Zn₃Cu₂Ir₂ (space group P1̄, no. 2) | DFT-r2SCAN | interband contribution to ε2 at 3 eV 14 | interband contribution to ε2 at 5 eV 8.0
LiTlUS3 (space group Cmcm) | DFT-r2SCAN | spontaneous magnetization 0.16 T
BiFeSbO6 (space group P312), at 300 K | r2SCAN+U | 3rd-order/2nd-order force ratio in percent for thermal displacements with classical statistics 16 | percent 4-phonon contribution to τ⁻¹ of heat-carrying phonons 4 | percentage of lattice thermal conductivity from wave-like tunnelling 4
ordered HfSe₀.₅S₁.₅ (space group P3̄m1, no. 164), for T = 300 K | r2SCAN+rVV10 | median velocity of phonons carrying heat along the best-conducting direction 2.4 km s⁻¹ | median heat-carrier lifetime in the most thermally conductive direction 33 ps
GaIr₃Y₂ (space group R3̄m, no. 166) | DFT-r2SCAN | modulus of rigidity 67.3 GPa | Young's modulus E 179 GPa | Poisson's ratio 0.33 | theoretical density 12.8 g/cm3 | K 175 GPa | universal elastic anisotropy (AU) 0.76
β-AgI (space group P63mc) | SCAN | theoretical lowest direct bandgap 1.71 eV; vs measured: band gap = 2.8 eV
wurtzite GaN (space group P63mc), Ca on Ga's site next to Sc on Ga's site | DFT-HSE06 | binding energy Eb (isolated defects minus complex) for Ca_Ga⁺ + Sc_Ga⁰ → (Ca_Ga-Sc_Ga)⁺ 0.04 eV | binding energy Eb (isolated defects minus complex) for Ca_Ga⁰ + Sc_Ga⁰ → (Ca_Ga-Sc_Ga)⁰ 0.01 eV | binding energy Eb (isolated defects minus complex) for Ca_Ga⁻ + Sc_Ga⁰ → (Ca_Ga-Sc_Ga)⁻ 0.02 eV
CsRbFeF6 (space group I-4m2) | r2SCAN+U | energy offset ΔE to the next same-spin valence band 1.35 eV | splitting between the highest spin-up and highest spin-down valence states 1.23 eV
rocksalt barium oxide, Oᵢ | DD-RSH-CAM (remark: further charges may be stable) | transition level ε(0/2-) measured from the VBM 3.19 eV | transition level ε(0/2-) measured down from the CBM 1.39 eV
NbV₃P₆O₂₄ (space group P1, no. 1) | r2SCAN+U | distance to the convex hull 14 meV/atom | theoretical density 3.03 g/cm3
Rh₃AlLi₄O₈ (space group R3̄m, no. 166) | DFT-r2SCAN | aluminum 3p occupation number per atom 0.6 | Al 3p-band center vs. VBM (occupied states) -5.83 eV | rhodium 4d occupation number per atom 7.4 | Rh 4d-band center vs. VBM (occupied states) -2.46 eV | oxygen 2p occupation number per atom 5.1 | O 2p-band center vs. VBM (occupied states) -4.48 eV
In₂B₃As₂Sb₃ (space group Imm2, no. 44) | DFT-HSE06 | formation energy 0.3 eV atom⁻¹
BiSr₅P₂ (space group I4/mcm, no. 140) | r2SCAN+rVV10 | number of electrons outside the atoms per formula unit 0.37
V₂BaF₆(112̄0) surface (space group P3̄1m, no. 162), slab thickness = 11.0 Å | PBEsol+DMFT (remark: not the ground state) | largest lasting magnetic moment of any d shell in the paramagnetic regime 2.970 μB | largest instantaneous d-shell moment m_inst 3.004 μB
CaLa2FeO6 (space group C2/m) | r2SCAN+U | Fe–O nearest-neighbor distance 1.86 angstrom | Ca–O nearest-neighbor distance 2.25 angstrom | La–O nearest-neighbor distance 2.30 angstrom
RbBiCuBr6 (space group P1) | r2SCAN+rVV10 shifted to the HSE06 gap | RI (long-wavelength limit) 2.03 | high-frequency relative permittivity 4.10 | n at 589 nm 2.06 | long-wavelength refractive-index anisotropy 0.142 | refractive-index anisotropy at 589 nm 0.416 | photon energy at which the direct absorption coefficient reaches 1 μm⁻¹ 1.88 eV
cubic Hf3N4 (space group I-43d), interstitial H, in the growth that favours it most | r2SCAN with HSE06 band edges | midgap formation energy 1.85 eV
BaCr2O4 (space group Fd-3m) | DFT-r2SCAN | net magnetization 0.9 Bohr magnetons per atom
Ga₂Se₂Te (space group I4₁md, no. 109), Sb_Se, 1/12 substitution | DFT-HSE06 | substitution energy 2.1 eV
CeKSiSe₄ (space group P2₁, no. 4) | r2SCAN+rVV10 | electron DOS effective mass 15 m0 | Nc at 300 K 1.4e+21 per cm³ | gap to the next-higher conduction band in the same spin channel 0.00 eV | opposite-spin CB edge relative to the overall CB minimum 0.66 eV | valence-band density-of-states effective mass 14 m0 | effective density of states in the valence band at 300 K 1.3e+21 per cm³
Sc8Zr4In (space group C2/m) | DFT-r2SCAN | mean Bader atomic volume of scandium 16.5 Å^3 | mean Bader atomic volume of zirconium 35.5 Å^3 | mean Bader atomic volume of indium 35.0 Å^3
tetragonal WSi₂(101)/rhombohedral Al₂O₃(0001) interface | r2SCAN+rVV10 | shortest nearest-neighbor distance across the interface 1.80 angstrom | interface dipole potential 1.26 eV
scandium oxyorthosilicate (Sc₂SiO₅) (space group P1̄, no. 2) | DFT-HSE06 | theoretical lowest direct bandgap 5.93 eV
L12 Ti3Al (space group Pm-3m) | DFT-r2SCAN | modulus of rigidity 68 GPa | Young's modulus E 169 GPa; vs measured: Ti3Al (P63/mmc): shear modulus = 59 GPa; Ti3Al (α2, P63/mmc): Young's modulus = 145 GPa